Simulation summary

Np₂CaSrO₈ (C2/m) by r2SCAN+U => number of 6d electrons per neptunium atom in filled states 1.6, occupied Np 6d band center relative to the valence band maximum -4.03 eV, number of 5f electrons per neptunium atom in filled states 3.6, occupied Np 5f band center relative to the valence band maximum -1.95 eV, number of 2p electrons per oxygen atom in filled states 4.7, occupied O 2p band center relative to the valence band maximum -2.79 eV
GaP₀.₆₈₇₅Sb₀.₃₁₂₅/GaAs heterostructure on a (001) GaAs substrate by HSE06 + spin-orbit coupling => valence band offset ΔE_v (positive if lower in the second layer) 0.169 eV, calculated E_g(second layer) 1.30 eV
BaNiO3 (P63mc), +0.8% uniaxial strain along [1-100] by PBEsol => strain-induced change in total energy 0.351 meV per atom, uniaxial stress (tension positive) 1.079 GPa
Al₂Ca₄Si₂O₁₁ (C2) by HSE06 => ε_∞ 3.10, index of refraction (n) 1.76, optical birefringence 0.022, reflectivity below the band gap 0.076, electronic dipole polarizability 20.2 Å³ per formula unit
C₁₃H₁₇BrN₂O (P2₁) by r2SCAN+rVV10 shifted to the HSE06 gap => RI (long-wavelength limit) 1.70, ε_∞ 2.91, refractive index at a wavelength of 589 nm 1.74, Δn (long-wavelength limit) 0.166, Δn at 589 nm 0.187, Abbe number 30
SbN₂Te₂ (C2/m) by r2SCAN+rVV10 => imaginary part of the interband dielectric function at 3 eV 14, imaginary part of the interband dielectric function at 5 eV 5.8
Al₂CaBa₂As₄ (C2/m), La substitutional on Ca (LaCa) by HSE06 => charge-state transition level (+/0) referenced to the VBM 0.82 eV, charge-state transition level (+/0) under the CBM 0.01 eV
LiRuF6 (P312), +1.2% biaxial strain in the (0001) plane by SevenNet-l3i5+D3(BJ) (machine-learned potential) => volume 12.3 Å³/atom
In₄PtRh₃ (I4/mmm) by r2SCAN => ω_p 5.21 eV, rms electron group velocity at E_F 6.21 ×10⁵ m/s, ρ_0λ product 12.1 ×10⁻¹⁶ Ω m², minimum unscreened plasma frequency 4.01 eV, ω_p,max 5.72 eV, product of bulk resistivity and mean free path (ρ_0λ) along the optimal axis 9.59 ×10⁻¹⁶ Ω m²
Zr₃Y₅N₈ (R-3m) by r2SCAN => incompressibility 204 GPa
HgZn2Te3 (Cc) by r2SCAN and r2SCAN+rVV10 (remark: signs depend on the cell's orientation) => electronic contribution to the electro-optic coefficient r33 -6.97 pm/V, electronic contribution to the electro-optic coefficient r21 -4.69 pm/V, electronic contribution to the electro-optic coefficient r62 -4.71 pm/V, electronic contribution to the electro-optic coefficient r11 4.78 pm/V, electronic contribution to the electro-optic coefficient r23 3.30 pm/V, electronic contribution to the electro-optic coefficient r51 3.29 pm/V
Au₂EuLa (P2₁/m), 151Eu nuclear gamma resonance (NGR) spectrum by r2SCAN => Eu isomer shift δ (vs. EuF₃) -6.6 mm/s, e²qQ for Eu 9.38 mm/s, Eu-site V_zz 7.46 ×10²¹ V/m², η of the EFG at Eu 0.75
RbNaCu2Se2 (P-3m1) by PET-OMat-S (machine-learned potential) (remark: without LO-TO splitting) => highest optical phonon frequency at Γ 183 cm-1
sodium zinc orthosilicate (Pc), at 600 K by r2SCAN => frequency at 50% cumulative lattice thermal conductivity for 100 nm grains 63 cm-1, frequency at 90% cumulative lattice thermal conductivity for 100 nm grains 156 cm-1
AlInMgTe₄ (I-4), Mg-on-In antisite defect (MgIn) by r2SCAN+rVV10 with HSE06 band edges (remark: further charges may be stable) => full width at half maximum of the emission band at 300 K for electron capture at charge 0 0.37 eV
Lu₂GdH₃O₃ (Pnma) by PBEsol, at the ground state's structure => estimated energy separation from the Ce³⁺ 5d state to the conduction band minimum 0.56 eV
Sc₂BC₂ (I4/mmm) by r2SCAN => abs(C_Q) for B 2.76 MHz, highest ν_NQR(B) 1.38 MHz, C-site V_zz -0.80 ×10²¹ V/m², η of the EFG at C 0.00
FeY₂B (R3m) by r2SCAN+rVV10 (remark: metallic, and in good metals electrons carry most of the heat) => B/G ratio 2.86, longitudinal sound velocity v_L 4.19 km/s, speed of sound (transverse waves) 2.05 km/s, Debye-averaged speed of sound 2.30 km/s, θ_Debye 251 K, κ_ph,min 0.62 W/m-K
Sr3Al2Ge4 (C2/m) by r2SCAN => Al-site V_zz 0.39 ×10²¹ V/m², η of the EFG at Al 0.39, abs(C_Q) for Al 1.39 MHz, highest ν_NQR(Al) 0.404 MHz
Sn₄Mg₂La₃ (C2/m) by r2SCAN (remark: metallic, and in good metals electrons carry most of the heat) => B/G ratio 1.75, longitudinal sound velocity v_L 4.01 km/s, speed of sound (transverse waves) 2.28 km/s, Debye-averaged speed of sound 2.54 km/s, θ_Debye 246 K, κ_ph,min 0.51 W/m-K
ThCl4 (I41/a), holes by r2SCAN + spin-orbit coupling => maximum PF/τ at 300 K 4.7 ×10¹⁰ W/(m K² s), maximum PF/τ at 600 K 12 ×10¹⁰ W/(m K² s), maximum PF/τ at 900 K 20 ×10¹⁰ W/(m K² s)
AlInSe₃ (Cmc2₁) by r2SCAN+rVV10 => B/G ratio 2.23, longitudinal sound velocity v_L 3.34 km/s, speed of sound (transverse waves) 1.77 km/s, Debye-averaged speed of sound 1.98 km/s, θ_Debye 200 K, κ_ph,min 0.44 W/m-K
α-lithium gallate by DD-r2SCANH with spin-orbit coupling => calculated E_gap 7.52 eV; vs measured: LiGaO2 (Pna21): band gap 5.6 eV (powder, optical band gap)
ZrBi₂O₅ (Cmc2₁) by PET-OMat-S (machine-learned potential) => lowest optical phonon frequency at Γ (imaginary shown as negative) 52.68 cm-1
Fm-3m Au(111) on C2/m MnPS3(001) by r2SCAN+rVV10 with HSE06 band edges (remark: this method failed a lab check: a barrier's change between two metals on one substrate) => n-type barrier height 0.581 eV, p-type barrier height 2.41 eV
P₂TeS₆ (R3), F substitutional on S (FS), site 9b at 0 0.68 0.14 by r2SCAN+rVV10 with HSE06 band edges => unpaired-electron count n_unp at a net charge of +1 0.00, unpaired-electron count n_unp at a net charge of 0 1, unpaired-electron count n_unp at a net charge of -1 0.00
manganese monogermanide (P6/mmm) by r2SCAN => net magnetization 1.10 Bohr magnetons per atom; vs measured: MnGe (cubic B20 (FeSi type), P213): saturation moment per atom 1 μB (ceramic, high-field magnetisation)
PdY₃Si₃ (Imm2) by r2SCAN => average QTAIM atomic volume of Y 16.4 Å^3, average QTAIM atomic volume of Pd 24.1 Å^3, average QTAIM atomic volume of Si 25.1 Å^3
LaZr8 (I4/mmm) by r2SCAN => unscreened free-electron (Drude) plasma energy 3.84 eV, smallest principal Drude plasma energy ħω_p 3.67 eV, ħω of the lowest plasmon 15.30 eV, localized surface plasmon resonance quality factor −ε_1/ε_2 at 633 nm 0.38, solar absorptance of an opaque sample 34 %, daylight transmittance of a 10 nm film 21 %
bilayer with HfSe₂ on top of MoSeS by r2SCAN+rVV10 with HSE06 band edges => conduction band offset ΔE_c (positive if lower in the bottom layer) -0.389 eV
AlYSi (P-6m2) by r2SCAN => distance between the nearest aluminum and silicon atoms 2.40 Å, distance between the nearest yttrium and aluminum atoms 3.13 Å
fluorine (Cmce) by LDA (remark: doubtful: it relaxed to a cell whose proportions differ from the given one's by over 8%) => lowest optical phonon frequency at Γ (imaginary shown as negative) 58.64 cm-1